Computed values

r2SCAN run on Fr2Li2ZnCuPo4 [C222] finished: density ρ = 6.968 g/cm³, mean nearest-neighbour (NN) spacing = 3.034 Å, lattice constant a = 6.405 Å, lattice parameter b = 16.56 Å, unit-cell parameter c = 6.404 Å, average distance from Zn to its 4 nearest neighbors = 2.821 Å
GW (G0W0 from r2SCAN) run on Cd4Al6O12S [I-43m] finished: computed largest energy gap near the Fermi level = 4.942 eV, computed HOMO-LUMO gap = 4.942 eV
r2SCAN run on Pd4ScLa [Cmcm] finished: La 5d electron count per atom (filled states) = 2.1, occupied La 5d band center relative to the Fermi level = -2.44 eV, La 4f electron count per atom (filled states) = 0.2, occupied La 4f band center relative to the Fermi level = -2.61 eV, Sc 3d electron count per atom (filled states) = 1.6, occupied Sc 3d band center relative to the Fermi level = -2.86 eV
HSE06 run on BN [P-6m2] finished: computed energy band gap = 5.67 eV [experiment: optical gap = 6.04 eV (deep-UV cryogenic micro-photoluminescence of the exciton)]
r2SCAN run on Au2Pd3Ca [P6/mmm] finished: imaginary part of the dielectric constant due to interband transitions at 3 eV = 9.6, imaginary part of the dielectric constant due to interband transitions at 5 eV = 4.5
r2SCAN run on BaFe4O7 [P63/m] finished: largest site-resolved magnetic moment = 3.80 μ_B, net magnetization = 0.00 T, energy gain of the FM state over the most stable alternative spin configuration = -411.3 meV per magnetic atom
r2SCAN+rVV10 run on PdCs5As2 [P6_3/mmc] finished: volume = 40.8 Å^3/atom
r2SCAN+rVV10 run on Nb3WSe2S6 [Imm2] finished: d ln M/d ln V = 0.60, B = 36.4 GPa